Simulation summary

crystal; space group; functional; result; expt.
TaCoIr2; P4/mmm; r²SCAN; "electric field gradient Vzz at Ta -6.62 ×10²¹ V/m²; EFG asymmetry (Ta) 0.00; size of the Ta NMR quadrupolar coupling CQ 507 MHz; frequency of the uppermost Ta NQR line 109 MHz; electric field gradient Vzz at Co -3.21 ×10²¹ V/m²; EFG asymmetry (Co) 0.00"; -
Ti2Pt3Al; Cmmm; r²SCAN; "electric field gradient Vzz at Al -0.37 ×10²¹ V/m²; EFG asymmetry (Al) 0.90; size of the Al NMR quadrupolar coupling CQ 1.32 MHz; frequency of the uppermost Al NQR line 0.354 MHz"; -
orthorhombic Ti2Ir5Pt; Pbam; r²SCAN; "electric field gradient Vzz at Ti -0.16 ×10²¹ V/m²; EFG asymmetry (Ti) 0.96; size of the Ti NMR quadrupolar coupling CQ 0.978 MHz; frequency of the uppermost Ti NQR line 0.189 MHz"; -
monoclinic Zr2MnSi2; C2/m; r²SCAN; "electric field gradient Vzz at Mn -2.30 ×10²¹ V/m²; EFG asymmetry (Mn) 0.38; size of the Mn NMR quadrupolar coupling CQ 18.4 MHz; frequency of the uppermost Mn NQR line 5.37 MHz"; -
trigonal LaCrWO6; P-31c; r²SCAN+U; "electric field gradient Vzz at La -6.93 ×10²¹ V/m²; EFG asymmetry (La) 0.00; size of the La NMR quadrupolar coupling CQ 34.5 MHz; frequency of the uppermost La NQR line 7.40 MHz; electric field gradient Vzz at Cr 0.019 ×10²¹ V/m²; EFG asymmetry (Cr) 0.00"; -
monoclinic SrYBO4; P21/m; r²SCAN; "electric field gradient Vzz at B 0.21 ×10²¹ V/m²; EFG asymmetry (B) 0.07; size of the B NMR quadrupolar coupling CQ 0.210 MHz; frequency of the uppermost B NQR line 0.105 MHz"; -
rhombohedral barium titanate; -; r²SCAN; "electric field gradient Vzz at Ba 0.51 ×10²¹ V/m²; EFG asymmetry (Ba) 0.00; size of the Ba NMR quadrupolar coupling CQ 2.90 MHz; frequency of the uppermost Ba NQR line 1.45 MHz; electric field gradient Vzz at Ti 1.33 ×10²¹ V/m²; EFG asymmetry (Ti) 0.00"; BaTiO3 (P4mm): quadrupole coupling = 2.8 MHz (for Ba, for ¹³⁷Ba, at room temperature)
tetragonal Dy2Pd2Cd; P4/mbm; r²SCAN; "electric field gradient Vzz at Pd 9.82 ×10²¹ V/m²; EFG asymmetry (Pd) 0.48; size of the Pd NMR quadrupolar coupling CQ 157 MHz; frequency of the uppermost Pd NQR line 45.2 MHz; electric field gradient Vzz at Cd 7.83 ×10²¹ V/m²; EFG asymmetry (Cd) 0.00"; -
tetragonal Pt3Ge; I4/mcm; r²SCAN; "electric field gradient Vzz at Ge -6.89 ×10²¹ V/m²; EFG asymmetry (Ge) 0.00; size of the Ge NMR quadrupolar coupling CQ 32.6 MHz; frequency of the uppermost Ge NQR line 5.44 MHz"; -
monoclinic Ba3AuZn; P21/m; r²SCAN; "electric field gradient Vzz at Zn -4.25 ×10²¹ V/m²; EFG asymmetry (Zn) 0.99; size of the Zn NMR quadrupolar coupling CQ 12.5 MHz; frequency of the uppermost Zn NQR line 3.32 MHz"; -
orthorhombic Ti11Ni4Zn9; Cmmm; r²SCAN; "electric field gradient Vzz at Ni 4.09 ×10²¹ V/m²; EFG asymmetry (Ni) 0.17; size of the Ni NMR quadrupolar coupling CQ 16.0 MHz; frequency of the uppermost Ni NQR line 8.06 MHz"; -
hexagonal SnNbSe2; P63/mmc; r²SCAN; "electric field gradient Vzz at Se 4.37 ×10²¹ V/m²; EFG asymmetry (Se) 0.00"; -
orthorhombic CeMoN3; Pnma; r²SCAN; "electric field gradient Vzz at Mo -3.57 ×10²¹ V/m²; EFG asymmetry (Mo) 0.42; size of the Mo NMR quadrupolar coupling CQ 1.90 MHz; frequency of the uppermost Mo NQR line 0.552 MHz"; -
monoclinic Sc5TiC4; C2/m; r²SCAN; "electric field gradient Vzz at Ti -1.07 ×10²¹ V/m²; EFG asymmetry (Ti) 0.51; size of the Ti NMR quadrupolar coupling CQ 6.41 MHz; frequency of the uppermost Ti NQR line 1.34 MHz"; -
orthorhombic CaCuScTe3; Pnma; r²SCAN+rVV10; "electric field gradient Vzz at Ca 1.38 ×10²¹ V/m²; EFG asymmetry (Ca) 0.78; size of the Ca NMR quadrupolar coupling CQ 1.36 MHz; frequency of the uppermost Ca NQR line 0.273 MHz; electric field gradient Vzz at Cu 0.72 ×10²¹ V/m²; EFG asymmetry (Cu) 0.51"; -
monoclinic Cs2AgF3; C2/c; r²SCAN; "electric field gradient Vzz at Cs 5.25 ×10²¹ V/m²; EFG asymmetry (Cs) 0.62; size of the Cs NMR quadrupolar coupling CQ 0.435 MHz; frequency of the uppermost Cs NQR line 0.089 MHz; electric field gradient Vzz at Ag 16.0 ×10²¹ V/m²; EFG asymmetry (Ag) 0.68"; -